Computed values

Crystal & Symmetry & Case & Method & Remark & Result & experimental value \\
\hline
InSbS₃ & Pnma & F_{S}, 4c site (0.31, 0.25, 0.21) & hybrid DFT (HSE06) & further charges may be stable & (-/+) transition level above the valence band 1.71 eV; (-/+) transition level below the conduction band 0.43 eV & - \\
BaCu₂O₂(001) covered by palladium diselenide (001) & - & - & r²SCAN+rVV10 with HSE06 band edges & - & VBM of PdSe₂ relative to BaCu₂O₂ 0.61 eV & - \\
Ca₁₀InNb₅O₂₄ & P1 & - & DFT (r2SCAN) & - & O 2p electron count per atom (filled states) 5.1; barycentre of the filled part of the O 2p band referenced to the valence band edge E_v -1.81 eV & - \\
CdI2-type HfSe₂ & - & - & GW (G0W0 from r²SCAN) & - & calculated band-gap energy 1.50 eV & band gap 1.1 eV \\
K₆InS₄ & P6₃mc & - & r²SCAN+rVV10 & - & real permittivity ε′ at 633 nm 2.4; imaginary part of the dielectric function at 633 nm 0.74 & - \\
Ta2O5 & Pmmn & at 600 K & DFT (r2SCAN) & - & 50% quantile of the κ_L-weighted phonon frequency distribution for a 100 nm grain size 115 1/cm; 90% quantile of the κ_L-weighted phonon frequency distribution for a 100 nm grain size 395 1/cm & - \\
TaFePt₂ & I4/mmm & - & DFT (r2SCAN) & - & calculated band-gap energy 0.00 eV & - \\
anatase TiO2 & I41/amd & Al on Ti's site next to F on O's site & hybrid DFT (HSE06) & - & (0/+) donor level above the valence band 0.64 eV; (0/+) donor level below the conduction band 3.01 eV & - \\
Na₃Cr₃SnSe₈ & R3̄m & - & r²SCAN with spin–orbit coupling & - & magnetocrystalline anisotropy K -0.096 MJ/m³; magnetocrystalline anisotropy (MCA) -0.067 meV per magnetic atom; spin contribution to the magnetization 0.31 T & - \\
AgC4PN4F2 & Pbcm & - & r²SCAN with spin–orbit coupling & - & valence-band spin-splitting energy 0.00 meV; α (VB spin splitting) 0.00 eV Å; spin splitting Δ_CB 0.00 meV; k-linear conduction-band spin-splitting coefficient 0.00 eV Å & - \\
La₂RuAg & Fm3̄m & - & DFT (r2SCAN) & - & formation energy from the elements -0.20 eV atom⁻¹ & - \\
YAl₇N₈ & Cm & evaluated at temperature T = 300 K & DFT (r2SCAN) & - & cubic anharmonicity of the forces at classical thermal amplitudes as a percentage of the harmonic term 12; percentage share of four-phonon interactions in the scattering of heat-conducting phonons 2 & - \\
La₃Zn₂Ge₂ & Immm & - & DFT (r2SCAN) & - & average QTAIM charge of La 1.33 e; average QTAIM charge of Zn -0.50 e; average QTAIM charge of Ge -1.50 e & - \\
C₅H₉NO₄ & Ibam & - & r²SCAN+rVV10 & - & average Bader volume per C atom 8.2 Å³; average Bader volume per H atom 4.3 Å³; average Bader volume per O atom 16.9 Å³; average Bader volume per N atom 14.3 Å³ & - \\
Mg₂Be₃SSe₄ & R3m & - & PET-OMat-S (machine-learned potential) & - & lowest ω_opt(Γ) (< 0 if imaginary) 29.75 1/cm & - \\
molybdenum diphosphide (010)/tantalum phosphide (101) & - & - & r²SCAN+rVV10 & - & work of separation (WoS) 2.01 J m-2; shortest film–substrate distance 2.08 angstrom; work function of MoP₂ minus that of TaP 0.25 eV & - \\
NaIn₂F₇ & Cmmm & - & r²SCAN shifted to the HSE06 gap & - & threshold energy for direct absorption of 1 per micrometer 6.54 eV; calculated blueshift of the absorption onset from the bandgap 0.50 eV; threshold energy for direct absorption of 10 per micrometer 7.49 eV; linear absorption coefficient (direct transitions, 589 nm) 0.00 per μm; ideal PCE at 0.5 μm absorber thickness (direct transitions only) 0.0 % & - \\
InAlSb₂ & I4̄2d & V_{Al}, at the chemical potential limit most favorable to the defect & r²SCAN+rVV10 with HSE06 band edges & further charges may be stable & formation energy (charge +1, Fermi level at VBM) 2.14 eV; formation energy (charge 0, Fermi level at VBM) 2.70 eV; formation energy (charge -1, Fermi level at VBM) 2.81 eV; formation energy (charge -2, Fermi level at VBM) 3.23 eV; formation energy (charge -3, Fermi level at VBM) 3.95 eV & - \\
TaV₅Ir₂ & P4̄m2 & - & DFT (r2SCAN) & - & average Bader volume per Ta atom 14.3 Å³; average Bader volume per V atom 10.6 Å³; average Bader volume per Ir atom 22.8 Å³ & - \\
KGaZrBr₆ & P3̄1c & - & r²SCAN with spin–orbit coupling & - & valence-band spin-splitting energy 0.00 meV; α (VB spin splitting) 0.00 eV Å; spin splitting Δ_CB 0.00 meV; k-linear conduction-band spin-splitting coefficient 0.00 eV Å & - \\
NaBHfO4 & I-4 & - & MACE-MPA-0 (machine-learned potential) & - & bulk modulus 51 GPa & - \\
GdZn₃N₃ & P6₃/mmc & - & harmonic phonons (r²SCAN, with PBEsol's Born charges) & - & DFT-r2SCAN zero point energy 53.4 meV/atom; phonon cutoff frequency from r2SCAN 635 1/cm; lowest r2SCAN phonon frequency at zone-boundary points q = G/2 (negative if imaginary) 29 1/cm; ratio of upper to lower edge energy of the lowest-energy phonon gap with the r2SCAN meta-GGA (taken as 1 if gapless) 1.03; volumetric heat capacity at 298 K in the harmonic approximation (r2SCAN) 2.741 MJ/(m³·K) & - \\
Ti₄Ni₂P₃ & Amm2 & - & DFT (r2SCAN) & - & mean interband ε″ (800–2500 nm) 41 & - \\
Fe2Ni9Zn & P4/mmm & - & DFT (r2SCAN) & - & bulk modulus 204 GPa & - \\
RbNa₂H₃ & Immm & - & PET-MAD-S 1.6 (machine-learned potential) & - & shear modulus (VRH average) 14.02 GPa; Young's modulus E in the Hill approximation 32.95 GPa; Hill-averaged Poisson ratio 0.175; longitudinal acoustic velocity (polycrystalline average) 4.141 km s⁻¹; aggregate shear-wave velocity V_S 2.599 km s⁻¹; Debye temperature derived from elastic moduli 325.5 K & - \\
MgV4O9 & P4/n & - & r²SCAN+U & - & Néel point 11 K; mean-field ordering temperature 23 K; paramagnetic Curie–Weiss temperature -5.9 K; magnon bandwidth 19 meV; largest spin-wave velocity 2.0 km s⁻¹ & - \\
Hf₃ZrSe₈ & R3̄m & - & r²SCAN+rVV10 & - & ΔE(VB1–VB2) 0.00 eV & - \\
YBiO₄ & C2/c & - & DFT (r2SCAN) & - & rigidity modulus 58.6 GPa; Young modulus 154 GPa; Poisson's ratio (μ) 0.32; D_calc 7.59 g cm⁻³; modulus of hydrostatic compression 138 GPa; A_U 0.85 & - \\
Pt2Ge2TeSe & P21 & 2 + 2 superlattice & hybrid DFT (HSE06) & - & average distance from Te to its 4 nearest neighbors 2.630 angstrom; average distance from Se to its 4 nearest neighbors 2.576 angstrom & - \\
Cs₄OF₂ & Cmmm & - & r²SCAN+rVV10 & - & D_calc 4.69 g cm⁻³; energy relative to the most stable decomposition products 1 meV/atom; E_coh 3.28 eV atom⁻¹ & - \\
cubic Y₂O₃ & - & nearest-neighbor Ca_{Y}–Zr_{Y} pair & DFT (r2SCAN) & - & E_b (Ca_{Y}⁻ + Zr_{Y}⁺ -> (Ca_{Y}-Zr_{Y})⁰, energy released on pairing) 0.37 eV; E_b (Ca_{Y}⁻ + Zr_{Y}⁰ -> (Ca_{Y}-Zr_{Y})⁻, energy released on pairing) 0.07 eV; E_b (Ca_{Y}⁻ + Zr_{Y}⁻ -> (Ca_{Y}-Zr_{Y})²⁻, energy released on pairing) -0.16 eV & - \\
La3YIn4 & P4/mmm & - & DFT (r2SCAN) & - & bulk modulus 54 GPa & - \\